* Sr2RhHfO6 (space group C2/m): DFT-r2SCAN principal EFG component V_zz at the Sr site -2.37 ×10²¹ V/m², strontium electric field gradient (EFG) asymmetry parameter 0.47, magnitude of e²qQ/h at the Sr site 17.5 MHz, highest nuclear quadrupole resonance frequency of strontium 2.86 MHz, principal EFG component V_zz at the Rh site -1.27 ×10²¹ V/m², rhodium electric field gradient (EFG) asymmetry parameter 0.70
* BaAuTeF (space group P4/nmm): HSE06 with spin–orbit coupling undoped thermopower S at 900 K with relaxation time inversely proportional to the DOS -455 uV/K
* BaAg2O4 (space group I41/a), n-type conduction: HSE06 with spin–orbit coupling (remark: The electrons are so heavy that they may hop rather than move in bands, which the calculation assumes) max. power factor/τ (T = 300 K) 9.4 ×10¹⁰ W/(m K² s), max. power factor/τ (T = 600 K) 13 ×10¹⁰ W/(m K² s), max. power factor/τ (T = 900 K) 16 ×10¹⁰ W/(m K² s)
* CaMg6Ga2 (space group P4/mmm): DFT-r2SCAN formation energy -0.19 eV/atom
* LaYPdSe3 (space group P21/m): DFT-HSE06 computed energy band gap 0.48 eV
* In2CrVO6 (space group R3): r2SCAN+U CBM effective mass 1.50 m_e
* Ta2Nb2CN (space group P3m1), -1% (11-20) biaxial strain: PET-OMat-S (machine-learned potential) lowest zone-center optical phonon frequency (negative if imaginary) 54.65 cm^-1
* BaSiTe3 (space group P-1), n-type conduction: r2SCAN with spin–orbit coupling (remark: The undoped crystal's own electrons and holes change the coefficient by 10 μV/K or more up to 10¹⁸ per cm³ at 900 K, and the second set's often at heavier doping and lower temperature too. Those values hang on the gap, and on giving electrons and holes the same relaxation time. r2SCAN usually makes a gap too narrow. HSE06 gives these bands a gap of 1.43 eV) thermoelectric power at 600 K and a carrier density of 1e+18 cm⁻³ -679 uV/K, thermoelectric power at 600 K and a carrier density of 1e+19 cm⁻³ -480 uV/K, thermoelectric power at 600 K and a carrier density of 1e+20 cm⁻³ -284 uV/K, thermoelectric power at 600 K and a carrier density of 1e+21 cm⁻³ -93 uV/K
* Cr3Al4 (space group I4/mmm), -1.6% biaxial strain in the (001) plane: PBEsol+DMFT largest paramagnetic-state d-shell local moment at long times 1.852 μ_B, max. d-shell μ_inst 2.583 μ_B
* diamond cubic Sn, -2.4% (001) biaxial strain: DFT-HSE06 atomic volume 34.2 Å³/atom [observed: unstrained Sn (Fd-3m): volume 34.19 Å³/atom (diffraction)]
* zirconium diselenide/PtSTe heterobilayer: r2SCAN+rVV10 with HSE06 band edges (remark: unreliable, as it has next to no gap; this method failed a lab check: barrier for holes) E_v(PtSTe) - E_v(ZrSe2) 0.801 eV
* TiTaNb4 (space group C2/m): DFT-r2SCAN Re(ε) at 633 nm -4.5, optical dielectric constant (imaginary part, 633 nm) 14
* NaLi2LaP2 (space group P-3m1), 300 K: DFT-r2SCAN intragranular κ_lat along the a axis (grain size 100 nm) 2.5 W/m·K, lattice thermal conductivity κ_L of an individual 100 nm crystallite along the b axis 2.5 W/m·K, lattice thermal conductivity κ_L of an individual 100 nm crystallite along the c axis 1.2 W/m·K
* Ca2BiIrO6 (space group R-3): DFT-HSE06 computed energy band gap 1.19 eV
* Ru2ZrSi (space group Fm-3m): DFT-r2SCAN electron density-of-states effective mass 3.4 m_e, effective density of states at the conduction band edge at 300 K 1.6e+20 cm^-3, gap to the next-higher conduction band 0.00 eV, hole effective mass 0.17 m_e, density-of-states mass m_d* for holes 0.41 m_e, valence-band effective DOS at 300 K 6.7e+18 cm^-3
* FeB-type YNi: PBEsol+DMFT at 600 K with a fixed double counting magnetic-ion share of the DMFT DOS at the gap edge where that share is smaller (0 if gapless or if a wide band sets the gap) 0.00 %
* Ag2W2O7 (space group P-1), native tungsten interstitial: DFT-HSE06 (remark: further charges may be stable) (+5/+6) charge transition level above the VBM 0.76 eV, (+5/+6) charge transition level below the CBM 2.10 eV, (+4/+5) charge transition level above the VBM 1.09 eV, (+4/+5) charge transition level below the CBM 1.77 eV, (+3/+4) charge transition level above the VBM 1.29 eV, (+3/+4) charge transition level below the CBM 1.57 eV
* ZrRh6Al (space group P4/mmm), +1% biaxial strain in the (001) plane: DFT-PBEsol DOS within ~0.2 eV of E_F 0.794 states/eV per atom, energy difference ΔE with respect to the unstrained lattice 2.351 meV per atom, mean in-plane stress (negative in compression) 2.812 GPa
* Ca(HF2)2 (space group Fddd), 300 K: DFT-r2SCAN median group speed of heat-conducting phonon modes 2.6 km s⁻¹
* CaGa2P2 (space group P63/mmc): DFT-r2SCAN shear modulus 53.7 GPa, E-modulus 129 GPa, Poisson's ratio ν 0.20, crystallographic density D_x 3.83 g/cm^3, modulus of hydrostatic compression 71.4 GPa, Ranganathan–Ostoja-Starzewski anisotropy index 0.02 [observed: density 3.853 g/cm³ (hexagonal, single crystal, 200 K, X-ray density)]
* Pd7As (space group Fm-3m): DFT-r2SCAN principal EFG component V_zz at the As site 0.00 ×10²¹ V/m²
* SrIn2CrF8 (space group P-1): r2SCAN+U shifted to the HSE06 gap direct absorption edge (α = 1 μm⁻¹) 3.76 eV, computed optical absorption onset relative to E_g 0.62 eV, direct absorption edge (α = 10 μm⁻¹) 4.57 eV, α_dir(589 nm) 0.00 per μm, theoretical maximum power conversion efficiency of a 0.5 μm thick solar cell from direct absorption 1.1 %
* orthorhombic PrNiO3: DFT-r2SCAN Curie temperature (Tc) without the contribution of 4f moments 413 K, magnetic ordering temperature in the mean-field approximation with 4f moments omitted 722 K, θ_CW without 4f moments 722 K, magnon band width 989 meV
* PbMg2ZnTe4 (space group Pmm2): PET-OMat-S (machine-learned potential) lowest zone-center optical phonon frequency (negative if imaginary) 22.49 cm^-1
* vanadium(110)–single-layer h-BN interface: r2SCAN+rVV10 unrelaxed interfacial cleavage energy 1.518 J/m2, out-of-plane spacing between the 2D layer and the electrode 2.117 Å, contact work function 4.853 eV, vacuum-level shift ΔE_vac upon sheet adsorption -1.512 eV
* InGeTe3 (space group P-31m): r2SCAN+rVV10 B/G ratio 1.74, speed of sound (longitudinal) 2.82 km s⁻¹, transverse speed of sound 1.61 km s⁻¹, average speed of sound 1.79 km s⁻¹, Debye temperature 168 K, lower limit of lattice thermal conductivity 0.33 W/m·K [observed: InGeTe3 (R-3): longitudinal speed of sound 2.842 km/s (polycrystal), transverse speed of sound 1.452 km/s (polycrystal), mean speed of sound 1.615 km/s (polycrystal, Debye average of longitudinal and transverse speeds)]
* PbBi2CdO6 (space group R3): DFT-r2SCAN d_NN(Pb–O) 2.14 Å, d_NN(Cd–O) 2.23 Å, d_NN(Bi–O) 2.24 Å
* Pa2SeBr8 (space group C2/m): r2SCAN+rVV10 electron m* (∥ a) 6.1 m_e, effective mass of electrons along the crystallographic b axis 12 m_e
* MgAu2Zn (space group Fm-3m): DFT-r2SCAN bulk modulus 112 GPa
* Pb2Ti4O9F2 (space group C2/m): DFT-HSE06 ε_∞ 4.97, optical refractive index 2.23, optical anisotropy Δn 0.061, normal-incidence reflectance below the band gap 0.145, high-frequency polarizability α_∞ 28.8 Å³ per formula unit
* La6ZnIn2 (space group P-62m): DFT-r2SCAN crystallographic density D_x 6.40 g/cm^3
* LaTiSbS6 (space group P6322): r2SCAN+rVV10 crystallographic density D_x 3.46 g/cm^3, decomposition energy (negative if stable) 202 meV per atom, cohesive energy (E_coh) 4.50 eV/atom